Calculated properties

LiSr2AgO4 (space group P4/mmm) by r²SCAN -> conduction-band density-of-states effective mass 1.4 m_0, NC (300 K) 4.2e+19 cm⁻³, energy separation between the two lowest conduction bands 4.22 eV, valence-band hole effective mass 1.4 m_0, hole DOS effective mass 2.1 m_0, valence band effective density of states Nv at 300 K 7.8e+19 cm⁻³
C10H22I2N10NiS2 (space group P-1) by HSE06 -> calculated smallest direct gap 4.96 eV, calculated band gap in the presence of spin-orbit coupling 4.92 eV
MnNi12Zn3 (space group P4/mmm) by r²SCAN -> bulk modulus B 189 GPa
LaFI2 (space group P63/mmc) by PBEsol+D3(BJ) -> ΔEf -3.01 eV per atom
Ca3Ag3Sb2As (space group P-62m) by r²SCAN -> main component Vzz of the EFG tensor at Ca 0.66 ×10²¹ V/m², (Vxx − Vyy)/Vzz at the Ca site 0.12, modulus of the calcium nuclear quadrupole coupling e²Qq/h 0.651 MHz, highest Ca NQR frequency 0.139 MHz, main component Vzz of the EFG tensor at Ag 2.64 ×10²¹ V/m²
Y2Cu3ZnGa4 (space group P-4m2) by r²SCAN -> minimum copper–gallium bond distance d_min 2.35 Å, minimum zinc–gallium bond distance d_min 2.48 Å, minimum yttrium–gallium bond distance d_min 3.11 Å
Hf3Nb2Ga3(0001) (space group P6_3/mcm), terminated by Hf3Ga3 over 2 Nb and, on the other side, terminated by 2 Nb over Hf3Ga3 by r²SCAN -> mean surface energy γ 2.25 J/m², mean direction-averaged surface stress (tensile positive) 0.9 N/m
Nb3Sb2Te5 (space group I-43m) by r²SCAN -> total magnetic moment per atom 0.00 μB per atom
film of Fm-3m BaO(100) on R-3m Ba3Nb2O8(01-12) by r2SCAN+rVV10 -> work of interfacial separation 0.608 J/m², minimum atom–atom distance between film and substrate 2.48 Å, interface dipole barrier -0.190 eV
Ce6NbO12 (space group R-3) by r2SCAN+U -> DOS at the Fermi level 0.94 per eV per atom
LaB2O4Cl (space group P-1) by r2SCAN+SOC -> valence-band spin splitting 0.00 meV, linear spin-splitting coefficient for holes 0.00 eV Å, SOC-induced conduction-band spin splitting 0.00 meV, CB spin-splitting coefficient α 0.00 eV Å
InAlS3 (space group P6_1) by r²SCAN -> In 5s PDOS per atom integrated over occupied states 0.9, mean energy of the filled indium 5s states measured from the valence band edge -5.50 eV, In 5p PDOS per atom integrated over occupied states 1.5, Al 3p PDOS per atom integrated over occupied states 1.6, S 3p PDOS per atom integrated over occupied states 4.7, mean energy of the filled sulfur 3p states measured from the valence band edge -1.92 eV
AgF (space group P63/mmc), (10-10) surface, ending in Ag over 2 F by r²SCAN -> γ_surf 0.45 J/m²
In2GaAl3As6 (space group P-4m2), on the lattice of In2GaAl3Sb6 by r²SCAN -> average nearest-neighbour interatomic distance 2.700 Å, average As-site bond length (4 nearest neighbors) 2.727 Å
Sc2NiPtC (space group P4/mmm) by r²SCAN -> shear modulus 70.3 GPa, modulus of elasticity 183 GPa, lateral contraction ratio ν 0.30, ρ 7.94 g cm⁻³, bulk modulus −V(∂P/∂V) 148 GPa, universal elastic anisotropy (AU) 0.65
Rb2NdTbS4 (space group P2/m) by r2SCAN+rVV10 -> conduction-band density-of-states effective mass 1.1 m_0, NC (300 K) 2.9e+19 cm⁻³, energy separation between the two lowest conduction bands 0.02 eV, valence-band hole effective mass 0.90 m_0, hole DOS effective mass 1.7 m_0, valence band effective density of states Nv at 300 K 5.7e+19 cm⁻³
BaPdTeO6 (space group P312), at 300 K by r²SCAN -> lattice thermal conductivity along the a axis 10 W m⁻¹ K⁻¹, κL along b 10 W m⁻¹ K⁻¹, lattice thermal conductivity along the c axis 4.4 W m⁻¹ K⁻¹
tungsten disulphide (WS2) (space group P6_3/mmc), Si hopping between interstitial positions, bulk 2H, neutral by HSE06 -> migration energy for two-dimensional diffusion in the (0 0 1) plane 0.67 eV
TaRhPdPt (space group I-4m2) by r²SCAN -> mean Bader effective charge QB of Ta 1.69 e, mean Bader effective charge QB of Rh -0.43 e, mean Bader effective charge QB of Pd -0.38 e, mean Bader effective charge QB of Pt -0.87 e
Ba4Zn5Al (space group I4mm) by r²SCAN -> total magnetic moment per atom 0.10 μB per atom
Hf2TiAuC (space group P4/mmm) by r²SCAN -> shear modulus 116 GPa, modulus of elasticity 287 GPa, lateral contraction ratio ν 0.23, ρ 12.4 g cm⁻³, bulk modulus −V(∂P/∂V) 177 GPa, universal elastic anisotropy (AU) 0.21
Ti3O (space group R32), at 6 GPa by GFN1-xTB (tight binding) -> average volume per atom 13.5 Å^3/atom; vs experiment: Ti3O (P-31c) at ambient pressure: volume = 13.72 Å³/atom (diffraction)
UI2Br2 (space group C2/c) by r2SCAN+rVV10 -> me* (13° from [10−1]) 2.5 m_0, electron effective mass along b 7.5 m_0, me* (21° from [101]) 14 m_0
CmPt2 (space group Fd-3m), neutral Cm atom occupying a Pt lattice site, 24-atom cell, Cm-rich by LDA -> defect formation enthalpy ΔHf 0.59 eV
Na3AuIn2 (space group Fd-3m) by r²SCAN -> reflectivity (450 nm) 53 %, reflectivity (550 nm) 54 %, reflectivity (633 nm) 65 %, reflectivity (650 nm) 66 %
InSiS3 (2L) by r2SCAN+rVV10 (remark: this method failed a lab check: work of separation) -> interlayer separation energy 0.241 J/m²
La2FeIr4P3 (space group P-4m2) by r²SCAN -> La-5d N(EF) per eV per La atom 0.35, La-4f N(EF) per eV per La atom 0.075, Fe-3d N(EF) per eV per Fe atom 0.44, Ir-5d N(EF) per eV per Ir atom 0.24, P-3p N(EF) per eV per P atom 0.15
Au2Zn3Sn2 (space group P6_3/mmc) by r²SCAN -> mean Bader effective charge QB of Au -1.04 e, mean Bader effective charge QB of Zn 0.35 e, mean Bader effective charge QB of Sn 0.52 e
VMn2Co3Ge2P (space group Amm2) by r²SCAN -> total magnetic moment per atom 1.24 μB per atom
Ba2PdPt3Ga4 (space group P-4m2) by r²SCAN -> hyperbolic bandwidth 0.00 eV, average interband dielectric loss factor ε″ over the 800–2500 nm band 38
In7Bi3 (space group Cmmm) by r2SCAN+rVV10 -> hyperbolic bandwidth 0.00 eV, average interband dielectric loss factor ε″ over the 800–2500 nm band 86
BaHfOS2 (space group P4/mmm), electrons by HSE06+SOC -> 300 K Seebeck coefficient when doped to 1e+18 carriers per cubic centimeter -389 uV/K, 300 K Seebeck coefficient when doped to 1e+19 carriers per cubic centimeter -200 uV/K, 300 K Seebeck coefficient when doped to 1e+20 carriers per cubic centimeter -63 uV/K